DFT results

Q: What does hybrid DFT (HSE06) give for sodium lanthanum palladium oxide (NaLaPdO3) (space group C2/m)?
A: The computed least direct gap is 2.54 eV, the density is 6.13 g/cm³ and the energy above competing phases is 34 meV/atom.

Q: What does hybrid DFT (HSE06) give for Li2LaBO4 (space group I-42m)?
A: The computed least direct gap is 6.15 eV.

Task: estimate the hybrid DFT (HSE06) result for monoclinic AgSCN.
Answer: computed least direct gap 3.74 eV

Task: estimate the hybrid DFT (HSE06) result for lithium calcium arsenide (LiCaAs) (space group Pnma).
Answer: computed least direct gap 1.79 eV

Q: What does DFT (r2SCAN) give for Ba2HfTiO6 (space group P4mm)?
A: The computed least direct gap is 2.98 eV.

Q: What does hybrid DFT (HSE06) give for NaLi3S2 (space group Pmc21)?
A: The computed least direct gap is 4.67 eV.

Task: estimate the r2SCAN+rVV10 result for chromium vanadium oxide (CrV3O4) (space group Fmm2).
Answer: computed least direct gap 0.52 eV

Task: estimate the hybrid DFT (HSE06) result for copper iodide (CuI2) (space group C2/m).
Answer: computed least direct gap 0.40 eV

Q: What does hybrid DFT (HSE06) give for strontium cobalt gallium oxide (Sr2CoGa2O7) (space group P-42_1m)?
A: The computed least direct gap is 2.72 eV and the density is 4.57 g/cm³.

Task: estimate the rev-vdW-DF2 result for mercury oxide (HgO) (space group Cmcm).
Answer: computed least direct gap 1.60 eV

In experiments on ZnTe (P63mc), the band gap is 2.3 eV (nanostructure, micro-photoluminescence of single nanowires at room temperature). In experiments on ZnTe (zincblende, F-43m), the density is 5.636 g/cm³.
Q: What does hybrid DFT (HSE06) give for wurtzite ZnTe (space group P6_3mc)?
A: The computed least direct gap is 2.18 eV and the density is 5.51 g/cm³.

Task: estimate the DFT-PBEsol result for beryllium tungsten oxide (BeWO4) (space group F-43m).
Answer: computed least direct gap 5.01 eV

Task: estimate the PBE0 result for cesium magnesium cadmium hydride (Cs2MgCdH6) (space group Fm-3m).
Answer: computed least direct gap 2.42 eV and density 4.34 g/cm³

Experimentally, LuAlO3 (perovskite, Pnma) has a density of 8.3 g/cm³ (single crystal, Ce-activated).
Q: What does hybrid DFT (HSE06) give for lutetium aluminum oxide (LuAlO3) (space group P6_3/mmc)?
A: The computed least direct gap is 5.66 eV and the density is 7.32 g/cm³.

Task: estimate the hybrid DFT (HSE06) result for K2Ni3Se4 (space group Fddd).
Answer: computed least direct gap 1.86 eV

Measurements on AlSb (F-43m) find a smallest direct gap of 2.3 eV.
Q: What does hybrid DFT (HSE06) give for AlSb (space group F-43m)?
A: The computed least direct gap is 2.31 eV.

Task: estimate the hybrid DFT (HSE06) result for platinum zirconium selenide (Pt2ZrSe6) (space group P-3m1).
Answer: computed least direct gap 1.43 eV

Q: What does DFT (r2SCAN) give for ScIn(BO3)2 (space group R-3)?
A: The computed least direct gap is 5.14 eV.

Task: estimate the HSE06+D3 result for bismuth indium selenide (BiInSe3) (space group R-3m) (spin polarisation off).
Answer: computed least direct gap 0.86 eV and density 7.24 g/cm³

Task: estimate the r2SCANh result for FrInSe2 (space group C2/c).
Answer: computed least direct gap 2.95 eV, density 5.20 g/cm³ and energy above competing phases -53 meV/atom

Q: What does DFT (r2SCAN) give for barium palladium tungsten oxide (Ba2PdWO6) (space group I4/mmm) (spin polarisation off)?
A: The computed least direct gap is 0.99 eV.

Q: What does r2SCAN+rVV10 give for SrSiP2 (space group I-42d)?
A: The computed least direct gap is 1.39 eV.

Q: What does hybrid DFT (HSE06) give for KTlNb2O6 (space group R3m)?
A: The computed least direct gap is 2.44 eV and the computed band gap with spin-orbit coupling is 2.26 eV.

Q: What does DFT-PBE give for Na2MgGeO4 (space group Pc)?
A: The computed least direct gap is 3.35 eV.

Task: estimate the DFT (r2SCAN) result for chromium ruthenium phosphide (CrRuP) (space group Pnma).
Answer: computed least direct gap 0.27 eV

Q: What does hybrid DFT (HSE06) give for Li2ZrF6 (space group Fddd)?
A: The computed least direct gap is 9.27 eV.

Task: estimate the hybrid DFT (HSE06) result for scandium aluminum bromide (ScAlBr6) (space group R3).
Answer: computed least direct gap 4.27 eV

Task: estimate the HSEsol result for RbLiZn3S4 (space group I-4m2).
Answer: computed least direct gap 2.83 eV and density 3.72 g/cm³

Task: estimate the hybrid DFT (HSE06) result for Li4BiS2Cl3 (space group R-3m).
Answer: computed least direct gap 2.56 eV

Task: estimate the hybrid DFT (HSE06) result for In3P2SI (space group Pmn2_1).
Answer: computed least direct gap 1.04 eV

Task: estimate the DFT (r2SCAN) result for lithium rhodium hydride (Li3RhH4) (space group Cmcm).
Answer: computed least direct gap 0.66 eV

Task: estimate the hybrid DFT (HSE06) result for Cu2GaSe2I (space group P-4m2).
Answer: computed least direct gap 0.98 eV